First-principles data

LaMn3Sc4O12 (Im-3) by r2SCAN+U => La-site V$_{zz}$ 0.00 ×10²¹ V/m², Mn-site V$_{zz}$ 8.87 ×10²¹ V/m², manganese electric field gradient (EFG) asymmetry parameter 0.49, Mn quadrupolar coupling constant C$_{Q}$ (absolute value) 70.8 MHz, frequency of the uppermost Mn NQR line 20.4 MHz, Sc-site V$_{zz}$ 0.34 ×10²¹ V/m²
Ir$_{2}$Ba$_{4}$O$_{9}$ (P$\bar{3}$m1) by DFT (r2SCAN) => μ$_{0M}$ 0.20 T, spin polarization P at the Fermi energy -100 %
Bi4Te3Se3 (R3m) by r2SCAN + SOC (remark: The undoped crystal's own electrons and holes change the coefficient by 10 μV/K or more up to 10¹⁹ per cm³ at 300 K, up to 10²⁰ at 600 K and up to 10²⁰ at 900 K, and the second set's often at heavier doping and lower temperature too. Those values hang on the gap, and on giving electrons and holes the same relaxation time. r2SCAN usually makes a gap too narrow. HSE06 gives these bands a gap of 0.17 eV) => 600 K conductivity-to-relaxation-time ratio (undoped) 1.2 ×10¹⁸ per Ω m s, 900 K conductivity-to-relaxation-time ratio (undoped) 2.8 ×10¹⁸ per Ω m s
skutterudite Ru$_{4}$LaP$_{12}$ by DFT (r2SCAN) (remark: metallic, and in good metals electrons carry most of the heat) => ratio of bulk to shear moduli (K/G) 1.57, longitudinal sound velocity 7.47 km s⁻¹, transverse sound velocity 4.39 km s⁻¹, average sound velocity 4.86 km s⁻¹, Debye temperature 580 K, κ$_{L}$,min 1.5 W/m·K; vs lab value: Debye temperature = 603 K (from the low-temperature heat capacity, on a polycrystal)
Pd$_{2}$LaSrAs$_{2}$ (P$\bar{3}$m1) by DFT (r2SCAN) (remark: metallic, and in good metals electrons carry most of the heat) => electronic heat conductivity λ$_{e}$ at 300 K by the Wiedemann–Franz–Lorenz law 33 W/m·K, ratio of bulk to shear moduli (K/G) 2.23, longitudinal sound velocity 4.31 km s⁻¹, transverse sound velocity 2.28 km s⁻¹, average sound velocity 2.55 km s⁻¹, Debye temperature 267 K, κ$_{L}$,min 0.61 W/m·K
PuNpCs$_{2}$Se$_{4}$ (P2/m) by r2SCAN+rVV10 shifted to the HSE06 gap => calculated E$_{onset}$ − E$_{g}$ 0.18 eV, E$_{onset}$ (direct absorption, α = 10/μm) 1.94 eV, direct optical absorption coefficient α at λ = 589 nm 11 per μm, η$_{max}$ of an ideal 0.5 μm thick solar cell (direct transitions only) 26.4 %
Ag2CdSnTe3S (Cm), (010) surface, ending in Ag over 2 Te, from the bulk band edges by hybrid DFT (HSE06) => valence band maximum below the vacuum level 5.68 eV
Al$_{4}$PdTi$_{3}$ (P4/mmm) by DFT (r2SCAN) => Pd-site V$_{zz}$ 5.96 ×10²¹ V/m², palladium electric field gradient (EFG) asymmetry parameter 0.00, Pd quadrupolar coupling constant C$_{Q}$ (absolute value) 95.1 MHz, frequency of the uppermost Pd NQR line 28.5 MHz
InZn$_{3}$ (Cmcm), (110) face, film 9.7 angstroms in thickness by DFT (LDA) (remark: doubtful) => electronic density of states near the Fermi level (within about 0.2 eV) 0.361 states/eV per atom
K$_{2}$TeSe$_{3}$ (P2$_{1}$/c) by r2SCAN+rVV10 => bulk elastic modulus 16 GPa
Ga$_{6}$La (P4/nbm) by DFT (r2SCAN) => orbital-resolved DOS at E$_{F}$ for La 5d (eV⁻¹ per La atom) 0.31, orbital-resolved DOS at E$_{F}$ for La 4f (eV⁻¹ per La atom) 0.071, orbital-resolved DOS at E$_{F}$ for Ga 4s (eV⁻¹ per Ga atom) 0.031, orbital-resolved DOS at E$_{F}$ for Ga 4p (eV⁻¹ per Ga atom) 0.097
BiSb$_{3}$O$_{9}$ (P2$_{1}$/m) by hybrid DFT (HSE06) => E$_{form}$ -1.29 eV atom⁻¹